Calculated properties

LiTiOF3 [Pc]; r²SCANh (remark: without LO-TO splitting); highest zone-center phonon frequency: 889 cm⁻¹
MgTlO6Br [P312]; r2SCAN (remark: without LO-TO splitting); highest zone-center phonon frequency: 639 cm⁻¹
YCoAl5 [P4/mmm], +3% uniaxial strain along [100], other dimensions held; MACE-MPA-0 (machine-learned potential) (remark: without LO-TO splitting); highest zone-center phonon frequency: 363 cm⁻¹
CaPbScIn [F-43m]; r2SCAN (remark: without LO-TO splitting); highest zone-center phonon frequency: 177 cm⁻¹
LaAgMo2O8 [I-4], +3% biaxial strain in the (001) plane; PBEsol (remark: without LO-TO splitting); highest zone-center phonon frequency: 878 cm⁻¹
MgIn2PbCl6 [R3]; r2SCAN (remark: without LO-TO splitting); highest zone-center phonon frequency: 265 cm⁻¹
ordered PbSnSe1.5Te0.5 [P4mm]; PET-OMAD-S (machine-learned potential) (remark: without LO-TO splitting); highest zone-center phonon frequency: 135 cm⁻¹
NiAu5 [Cmmm]; HSE06 (remark: without LO-TO splitting); highest zone-center phonon frequency: 159 cm⁻¹
Cu2ZnZrSe4 [I-42m]; PBEsol (remark: without LO-TO splitting); highest zone-center phonon frequency: 262 cm⁻¹
Mo2WAl [P4/mmm]; PBEsol (remark: without LO-TO splitting); highest zone-center phonon frequency: 337 cm⁻¹
CaMnSnO4 [Imma]; r²SCAN+U (remark: without LO-TO splitting); highest zone-center phonon frequency: 632 cm⁻¹
Ca2FePtO6 [R-3]; SevenNet-0 (machine-learned potential) (remark: without LO-TO splitting); highest zone-center phonon frequency: 648 cm⁻¹
Li3AlH6 [R-3]; r2SCAN (remark: without LO-TO splitting); highest zone-center phonon frequency: 1665 cm⁻¹ [observed: highest zone-centre phonon 1604 cm⁻¹ (Raman)]
orthorhombic-I ZrO2 [Pbca]; r2SCAN (remark: without LO-TO splitting); highest zone-center phonon frequency: 793 cm⁻¹ [observed: ZrO2 (monoclinic, P21/c): highest zone-centre phonon 757 cm⁻¹ (highest Raman-active mode, Raman spectroscopy)]
Mg2Pd2Al [Immm], +1.5% uniaxial strain along [001]; HSEsol (remark: without LO-TO splitting); highest zone-center phonon frequency: 386 cm⁻¹
CuPo [F-43m]; optB88-vdW (remark: without LO-TO splitting); highest zone-center phonon frequency: 158 cm⁻¹